compound, space group, case, theory, result, experiment
monoclinic lanthanum tantalate, P2/c, -, DFT-r2SCAN, Fröhlich coupling constant α for electrons 3.30; electron polaron binding energy E_p 235 meV; conduction-band polaron mass 3.7 m_e; dimensionless Fröhlich hole–phonon coupling constant 3.58; hole polaron binding energy 256 meV; polaronic hole mass 4.8 m_e, -
triclinic Y-Co-In compound Y3CoIn, P-1, -, DFT-r2SCAN, "volume dependence of the magnetic moment, ∂ln m/∂ln V 1.77; K 53.5 GPa", -
orthorhombic Sc2ZrN2 (scandium zirconium nitride), Immm, -, PET-OMat-S (machine-learned potential), incompressibility 145 GPa, -
tetragonal ErCuAs2 (erbium copper arsenide), P4/nmm, -, DFT-r2SCAN, reflectivity (450 nm) 38 %; reflectivity (550 nm) 44 %; reflectivity (633 nm) 49 %; reflectivity (650 nm) 49 %, -
L12 Ni3Ge, Pm-3m, -, DFT-r2SCAN, elastic modulus c11 313 GPa; elastic modulus c12 167 GPa; elastic modulus c44 120 GPa, "C11 = 263 GPa (L12), C12 = 143 GPa (single crystal), C44 = 103 GPa (L12)"
In3BAs3Sb, Pmm2, -, DFT-HSE06, min. optical phonon freq. at Γ (imag. as negative) 37.00 cm^-1, -
tetragonal La-Cu-Sn compound LaCu2Sn2, P4/nmm, -, DFT-r2SCAN, imaginary part of the interband dielectric function at 3 eV 14; imaginary part of the interband dielectric function at 5 eV 8.3, -
rhombohedral B2AsSb, R3m, "+2.4% (0001) biaxial strain, out-of-plane dimension fixed", PET-MAD-S 1.6 (machine-learned potential), elastic strain energy 16.30 meV atom⁻¹; direction-averaged in-plane stress σ_ip (positive for tension) 6.564 GPa, -
orthorhombic K2B2OS4, Pbcn, -, DFT-HSE06, net magnetization 0.0 μ_B/atom, -
Fe5CoNi4, P4/mmm, "(110) surface, 7.0 Å film", DFT-PBEsol, net magnetization 1.8 μ_B/atom, -
tetragonal NdBi2O4Cl, P4/mmm, -, DFT-r2SCAN, vibrational contribution to the free energy at 50 K 46 meV atom⁻¹; vibrational contribution to the free energy at 100 K 43 meV atom⁻¹; vibrational contribution to the free energy at 200 K 27 meV atom⁻¹; vibrational contribution to the free energy at 298 K 3 meV atom⁻¹; vibrational contribution to the free energy at 600 K -112 meV atom⁻¹; vibrational contribution to the free energy at 1000 K -323 meV atom⁻¹, -
tetragonal Fe-Rh-Pd compound FeRhPd2, P4/mmm, ↑↑ spin arrangement, SCAN+rVV10, cell volume per atom 14 Å3/atom, -
rhombohedral K-Na-Tl compound K8Na3Tl13, R-3m, "(10-11) surface, terminated by half a layer of Na over 2 K", DFT-r2SCAN, surface formation energy 0.3 J m-2, -
tetragonal Cd4BeSe5 (cadmium beryllium selenide), I-4, "(110) surface, terminated by half a layer of Se over Cd", r²SCAN+rVV10, surface formation energy 0.6 J m-2, -
ScPd6In8, R-3, -, DFT-r2SCAN, N_3d(E_F) of Sc in states/(eV·Sc atom) 0.37; N_4d(E_F) of Pd in states/(eV·Pd atom) 0.14; N_5s(E_F) of In in states/(eV·In atom) 0.052; N_5p(E_F) of In in states/(eV·In atom) 0.26, -
tetragonal Hf-Cu compound Hf5Cu3, P4/mmm, -, DFT-r2SCAN, incompressibility 126 GPa, -